{"formula": "CSeTiZr", "sg": "P-3m1", "xc": "r²SCAN", "average partial charge on zirconium by Bader partitioning [e]": 1.77, "average partial charge on titanium by Bader partitioning [e]": 1.60, "average partial charge on carbon by Bader partitioning [e]": -2.13, "average partial charge on selenium by Bader partitioning [e]": -1.24}
{"formula": "K2LiZnF6", "sg": "Fm-3m", "xc": "r²SCAN", "reflectance at a wavelength of 450 nm [%]": 7, "reflectance at a wavelength of 550 nm [%]": 4, "reflectance at a wavelength of 633 nm [%]": 0.0, "reflectance at a wavelength of 650 nm [%]": 0.0}
{"formula": "CsH5N2O6S2", "sg": "P212121", "xc": "r2SCAN+rVV10", "electric field gradient V_zz at Cs [×10²¹ V/m²]": 2.38, "Cs quadrupolar asymmetry parameter η_Q": 0.36, "magnitude of the Cs quadrupole coupling constant [MHz]": 0.197, "highest Cs NQR frequency [MHz]": 0.042}
{"formula": "Nb-Ni compound Nb5Ni", "sg": "Cmmm", "case": "pressurized to 10 GPa", "experiment": "Nb5Ni (Fd-3m) at ambient pressure: volume 16.44 Å³/atom (diffraction)", "xc": "GGA-PBEsol", "volume per atom [A^3/atom]": 16}
{"formula": "KLiO", "sg": "Cmce", "xc": "r²SCAN", "remark": "without LO-TO splitting", "highest phonon wavenumber at q = 0 (without LO–TO splitting) [cm-1]": 677}
{"formula": "potassium iron selenide K2FeSe2", "sg": "Ibam", "xc": "HSE", "calculated lowest direct bandgap [eV]": 1.87}
{"formula": "Mg2TiO4", "sg": "P4122", "case": "Cl on O's site, site 8d at 0.03 0.26 0.75", "xc": "HSE", "remark": "further charges may be stable", "ε(+1/0) − E_v [eV]": 4.18, "donor ionization energy (+1/0) [eV]": 1.05}
{"formula": "KNaSmTaO5", "sg": "P4/nmm", "case": "O vacancy, site 8j at 0.02 0.02 0.67", "xc": "r2SCAN with HSE06 band edges", "remark": "further charges may be stable", "full width at half maximum of the emission band at room temperature for hole capture at charge +1 [eV]": 0.82}
{"formula": "mercury selenide HgSe", "sg": "Pnma", "experiment": "HgSe (F-43m): volume 28.07 Å³/atom (diffraction)", "xc": "HSE06+D3(BJ)", "volume per atom [A^3/atom]": 26}
{"formula": "Y-Ag-Sn compound YAgSn", "sg": "P63mc", "xc": "r²SCAN", "a-axis resistivity at room temperature [micro-ohm cm]": 25, "c-axis resistivity at room temperature [micro-ohm cm]": 73}
{"formula": "OsIn2", "sg": "Fddd", "xc": "LDA", "remark": "doubtful: the gap is so narrow that the bands may be crossed or inverted", "calculated E_g [eV]": 0.0}
{"formula": "NaBeAs", "sg": "P63/mmc", "case": "+2% biaxial strain in the (10-10) plane, other dimensions held", "xc": "HSE", "calculated smallest direct gap [eV]": 1.978}
{"formula": "Nd-Pd-Sn compound NdPdSn", "sg": "Pnma", "xc": "r²SCAN", "bulk modulus B_0 [GPa]": 91}
{"formula": "Cr-Ni-Al compound CrNiAl2", "sg": "P4/mmm", "xc": "r²SCAN", "ρλ along the worst axis [×10⁻¹⁶ Ω m²]": 19.1}
{"formula": "indium selenide InSe", "sg": "C2/m", "experiment": "InSe (γ (3R), R3m): highest zone-centre phonon 225 cm⁻¹ (single crystal, A1 nonpolar mode, Raman scattering)", "xc": "HSE06+D3", "remark": "without LO-TO splitting", "highest phonon wavenumber at q = 0 (without LO–TO splitting) [cm-1]": 228}
{"formula": "HfTa2", "sg": "P63/mmc", "xc": "r²SCAN", "magnetization M [μ_B/atom]": 0.0}